With r2SCAN+rVV10, we obtain for Pn3̄m Cu₂O(111) grown on R3m Sb₂TeSe₂(0001) a work of separation of 0.70 J/m² and a shortest distance across of 2.50 Å.
Calculations on BaMnMo₂O₈ in R3̄ with r2SCAN+U yield a Curie Weiss temperature of -16 K.
With PBEsol, we obtain for a Te-for-P substitution (Te_{P}) in CaRuFeP₂ in I4̄m2 (1 in 10) a substitution energy of 2.21 eV.
Calculations on K₃AcAs₂S₈ in C2/c with r2SCAN+rVV10 yield an electrons per atom (filled shells, K 3p) of 6.0, a band centre from the valence band top (filled shells, K 3p) of -12.77 eV, an electrons per atom (filled shells, Ac 6d) of 1.8, an electrons per atom (filled shells, Ac 5f) of 0.4, a band centre from the valence band top (filled shells, Ac 5f) of -2.00 eV and an electrons per atom (filled shells, As 4s) of 1.4.
With r2SCAN+D3(BJ), we obtain for a sheet of BiRhBr6 in C2 (1 layer) a cleavage energy of 0.19 J/m².
With HSE06, we obtain for orthorhombic Cu₂CdGeS₄ a lattice constant a of 7.739 Å, a lattice constant b of 6.589 Å and a lattice constant c of 6.322 Å. Experiment gives it a = 7.705 Å (powder X-ray diffraction, on the paper's own axes).
With r2SCAN, we obtain for MgIn₂SnN₄ in I4̄2m (remark: doubtful) a mean electronic relative permittivity of 7.049 and a long-wavelength refractive index (mean over directions) of 2.655.
With r2SCAN, we obtain for La₂NiZn₅ in Cmcm a reflectance (450 nm) of 57 %, a reflectance (550 nm) of 60 %, a reflectance (633 nm) of 62 % and a reflectance (650 nm) of 63 %.